At the r²SCAN level, the (102) surface of CuHg2BSe4 (I-4) (ending in Se over CuHg2BSe and, on the other side, ending in 2 Se over CuHg2BSe) shows a mean specific surface energy of 0.23 J/m^2 and an average tensile surface stress (τ_11 + τ_22)/2 of 0.3 N/m. At the r2SCAN+rVV10 with HSE06 band edges level, BaCu2Se2(101) covered by selenium(10-10) shows a valence-band edge of Se above that of BaCu2Se2 of -0.652 eV and a conduction-band edge of Se above that of BaCu2Se2 of -0.766 eV. At the r²SCAN level, CsRb2GaO3 (C2/m) shows a volume per atom of 21.2 Å^3/atom. According to HSE, I-42d ZnSiAs2(100) on F-43m CuBr(100), fit 2 (remark: this method missed its lab check) has a valence-band edge of ZnSiAs2 above that of CuBr of -0.36 eV and a conduction-band edge of ZnSiAs2 above that of CuBr of -0.85 eV. According to r²SCAN, a film of terbium on aluminum antimonide (110) has an interface energy per unit area of -1.87 J/m^2. According to AMSET (on r2SCAN's bands), InGa2Te3 (C2/m) has a photodiode electron mobility μ_n of 166.8 cm² V⁻¹ s⁻¹ and a μ_p in the photodiode of 59.2 cm² V⁻¹ s⁻¹. At the Meep, on r2SCAN with the gap of HSE06 level, BaCaZnTe3 (Pnma) shows a flat-lens zone efficiency at λ = 532 nm of 77 %. At the r²SCAN level, Ca3SnO4 (P2_1/m) shows a volume per atom of 14.7 Å^3/atom. According to HSE, BiNiB3O7 (Aem2) has a high-frequency dielectric constant ε_∞ of 3.91, a refractive index of 1.98, an optical birefringence of 0.050, a sub-gap reflectivity R of 0.108 and a high-frequency polarizability α_∞ of 13.0 Å³ per formula unit. According to RPA@r2SCAN, PtIr2Si2 (P-3m1) (remark: doubtful: it includes the strain energy of another functional's geometry) has an enthalpy of formation of -0.51 eV per atom. At the r2SCAN + SOC level, holes in As4Se3 (R-3m) (remark: The undoped crystal's own electrons and holes change the coefficient by 10 μV/K or more up to 10¹⁹ per cm³ at 300 K, up to 10²⁰ at 600 K and up to 10²⁰ at 900 K, and the second set's often at heavier doping and lower temperature too. Those values, of which some even have their sign reversed, hang on the gap, and on giving electrons and holes the same relaxation time. r2SCAN usually makes a gap too narrow. HSE06 gives these bands a gap of 0.14 eV) shows a maximum power factor per unit relaxation time (PF/τ) at room temperature of 10 ×10¹⁰ W/(m K² s), a maximum power factor per unit relaxation time (PF/τ) at 600 K of 13 ×10¹⁰ W/(m K² s) and a maximum power factor per unit relaxation time (PF/τ) at 900 K of 12 ×10¹⁰ W/(m K² s). At the HSE03 level, SrMgAgSn2 (I-4m2) shows an incompressibility of 47 GPa. According to r²SCAN, La3Zn3In2 (Cmcm) has an enthalpy of formation of -0.49 eV per atom. At the r2SCAN+D3(BJ)-ATM level, C4H6N6O3 (C2/c) shows a volume per atom of 9.5 Å^3/atom. In the lab, it shows a volume of 9.76 Å³/atom (100 K, diffraction). At the r2SCAN+U level, trirutile Ta2VO6 shows an electron effective mass m* of 2.20 mₑ. According to HSE, Y6Ge2TeSe3 (C2) has an enthalpy of formation of -1.72 eV per atom.